Calculations on V3W3Ge2 (space group R32) with DFT (r2SCAN) yield an EFG Vzz (V) of -2.48 ×10²¹ V/m², an EFG asymmetry parameter η at the V site of 0.04, an abs(CQ) for V of 3.12 MHz, a V NQR frequency ν_NQR (highest line) of 0.668 MHz, an EFG Vzz (W) of 7.88 ×10²¹ V/m² and an EFG asymmetry parameter η at the W site of 0.17. With r2SCAN+rVV10, we obtain for C₆H₁₂O₂N₂ (space group P1̄) an EFG Vzz (O) of -13.4 ×10²¹ V/m², an EFG asymmetry parameter η at the O site of 0.51, an abs(CQ) for O of 8.30 MHz, an O NQR frequency ν_NQR (highest line) of 2.38 MHz, an EFG Vzz (N) of -6.15 ×10²¹ V/m² and an EFG asymmetry parameter η at the N site of 0.29. With DFT (r2SCAN), we obtain for BaCaGe (space group Pnma) (for T = 600 K) a frequency at which the normalised accumulated lattice thermal conductivity reaches 50% of 28 cm-1 and a frequency at which the normalised accumulated lattice thermal conductivity reaches 90% of 89 cm-1. Calculations on hole carriers in Ba₂LaZn₂TaO₈ (space group P4/mmm) with r2SCAN+SOC (remark: The undoped crystal's own electrons and holes change the coefficient by 10 μV/K or more up to 10¹⁸ per cm³ at 300 K, up to 10¹⁹ at 600 K and up to 10²⁰ at 900 K, and the second set's often at heavier doping and lower temperature too. Those values, of which some even have their sign reversed, hang on the gap, and on giving electrons and holes the same relaxation time. r2SCAN usually makes a gap too narrow. HSE06 gives these bands a gap of 1.27 eV) yield a thermopower at 600 K for a doping level of 1e+18 cm⁻³ of -46 μV K⁻¹, a thermopower at 600 K for a doping level of 1e+19 cm⁻³ of 133 μV K⁻¹, a thermopower at 600 K for a doping level of 1e+20 cm⁻³ of 218 μV K⁻¹ and a thermopower at 600 K for a doping level of 1e+21 cm⁻³ of 59 μV K⁻¹. Calculations on Cs2C3HO3N3·2H2O (space group Imm2) with hybrid DFT (HSE06) yield a calculated Eg of 6.0 eV. Calculations on Ti4NiZn (space group P4/mmm) with DFT (r2SCAN) (remark: metallic, and in good metals electrons carry most of the heat) yield a κel at room temperature from the Wiedemann–Franz relation of 16 W/m·K, a bulk/shear modulus ratio of 2.28, a longitudinal wave velocity of 6.10 km/s, a vt of 3.21 km/s, an average speed of sound of 3.59 km/s, a T_Debye of 431 K and a glass limit of κ_lat of 1.1 W/m·K. Calculations on interstitial Y in YWN3 (space group P21/m) (in equilibrium with the phases into which the crystal would decompose) with r2SCAN with HSE06 band edges yield a formation energy at the VBM for charge state +3 of -2.22 eV, a formation energy at the VBM for charge state +2 of -0.47 eV, a formation energy at the VBM for charge state +1 of 1.60 eV and a formation energy at the VBM for charge state 0 of 3.68 eV. Calculations on CuAl₂Cr₃Se₈ (space group R3m) with DFT (r2SCAN) yield a ΔE_hull of 7 meV per atom, an atomisation energy per atom of 3.84 eV per atom and a calculated density of 5.20 g/cm³. Calculations on AgInGeSe₄ (space group I4̄) (for T = 300 K) with r2SCAN+rVV10 yield a κ_lat of 1.6 W/m·K, a κL (isotopically pure) of 1.6 W/m·K, a κ_lat (grain size 100 nm) of 1.0 W/m·K, a phonon thermal diffusivity of 1.1 mm²/s, a heat capacity at constant volume (Cv) of 1.44 MJ/(m³ K) and a heat-capacity-weighted anharmonic linewidth (% of frequency) of 2.3. With r2SCAN+SOC, we obtain for Sc₃Zr₃FeBi₂ (space group P6̄2m) a MAE/V of 0.21 MJ/m³, a magneto-crystalline anisotropy energy E_MCA of 0.26 meV per magnetic atom and a spin magnetisation of 0.07 T. Calculations on Mn2Au3Sb3 (space group F-43m) with r2SCAN+rVV10 (remark: the magnetic order is undecided) yield a net spin moment of 1.2 Bohr magnetons per atom. Calculations on Ba5Ta4O15 (space group P-3m1) with DFT (r2SCAN) yield a κL along the highest-κ direction at room temperature (r2SCAN, BTE) of 3.80 W/m·K. Calculations on LiGeSbF₆ (space group P3) with r2SCAN+rVV10 yield a valence-band separation Ev1 − Ev2 of 0.99 eV. Calculations on a neutral B vacancy in InAl₂BP₄ (space group R3m) (32-atom cell, μi = μi(pure element)) with hybrid DFT (HSE06) (remark: doubtful: it includes the strain energy of another functional's geometry) yield a formation energy E_f of 1.5 eV. With DFT (r2SCAN), we obtain for Ga₂Al₂Sn (space group P4/mbm) a Ga 4s PDOS per atom integrated over occupied states of 1.2, a centroid of the occupied Ga 4s PDOS (EF = 0) of -5.50 eV, a Ga 4p PDOS per atom integrated over occupied states of 2.0, a centroid of the occupied Ga 4p PDOS (EF = 0) of -4.22 eV, an Al 3p PDOS per atom integrated over occupied states of 1.9 and a centroid of the occupied Al 3p PDOS (EF = 0) of -4.58 eV. Measurements on Cu2CdGeS4 (Pmn21) find a = 7.705 Å (powder X-ray diffraction, on the paper's own axes). With DFT (LDA), we obtain for wurtzite-stannite Cu₂CdGeS₄ an a of 7.548 angstrom, a unit-cell edge length b of 6.423 angstrom and a lattice parameter c of 6.182 angstrom.